Experiments find that FeCO3 (rhombohedral siderite I (calcite type), R-3c, hexagonal axes, 30 atoms per cell, powder, 300 K, hexagonal setting, synchrotron X-ray diffraction) has a cell volume of 292.9 Å³.
Experiments find that ThRh3 (L1_2, Pm-3m, Z = 1) has a cell volume of 71.37 Å³.
Experiment gives Cs2NbAgS4 (Fddd, 64 atoms per cell, diffraction) a cell volume of 2062 Å³.
Experiment gives PuAsTe (ZrSiS type, P4/nmm, Z = 2) a cell volume of 165 Å³.
Experiment gives Ce2O2Bi (ThCr2Si2-type, I4/mmm, 10 atoms per cell, powder, diffraction) a cell volume of 224 Å³.
Experiment gives Cu3SbSe3 (Pnma, 28 atoms per cell, diffraction) a cell volume of 579.6 Å³.
Experiment gives NdCuMo2O8 (Pbca, 96 atoms per cell, diffraction) a cell volume of 1505 Å³.
Experiment gives C6H13O5N15 (P-1, 78 atoms per cell, 140 K, diffraction) a cell volume of 717.9 Å³.
Experiment gives InNi (CsCl type, Pm-3m, Z = 1) a cell volume of 29.59 Å³.
Experiment gives SiO2 (alpha-quartz, P3121, Z = 3, powder XRD) a cell volume of 113 Å³.
Experiment gives YbNi2B2C (body-centred tetragonal LuNi2B2C-type, I4/mmm, 12 atoms per cell, single crystal, 300 K, single-crystal X-ray diffraction) a cell volume of 129.4 Å³.
Experiment gives Li4BH10N3 (I213, Z = 8, 293 K, diffraction) a cell volume of 1213 Å³.
Experiments find that Nb2SnC (P63/mmc, 8 atoms per cell) has a cell volume of 125.5 Å³.
Experiments find that C10H8I2N2Zn (C2/c, Z = 4, 100 K, diffraction) has a cell volume of 1286 Å³.
Experiments find that Mg3Si2H4O9 (P31m, Z = 1, 293 K, diffraction) has a cell volume of 179 Å³.
Experiments find that TlCdSb (Pnma, Z = 4, diffraction) has a cell volume of 340.1 Å³.
Experiment gives Sb8Pb3S15 (C2/c, 104 atoms per cell, diffraction) a cell volume of 2659 Å³.
Experiments find that PuPt2 (MgCu2 type, Fd-3m, 24 atoms per cell) has a cell volume of 444.4 Å³.
Experiment gives C10H10Ru (Pnma, Z = 4, 292 K, diffraction) a cell volume of 815.3 Å³.
Experiment gives AgC4O3N3H6S (P-1, Z = 2, 296 K, diffraction) a cell volume of 408 Å³.
Experiments find that BaFe2Se2O (orthorhombic, beta-BaFe2S3 type, Pmmn, Z = 2, 300 K, Pmmn setting, powder XRD) has a cell volume of 275.1 Å³.
Experiment gives Ni2Lu (C15 Cu2Mg type, Fd-3m, Z = 8) a cell volume of 355.3 Å³.
Experiment gives Gd3I3Si (I4132, Z = 8) a cell volume of 1751 Å³.
Experiments find that Dy3BWO9 (hexagonal, P63, Z = 2, 300 K, powder XRD) has a cell volume of 335.2 Å³.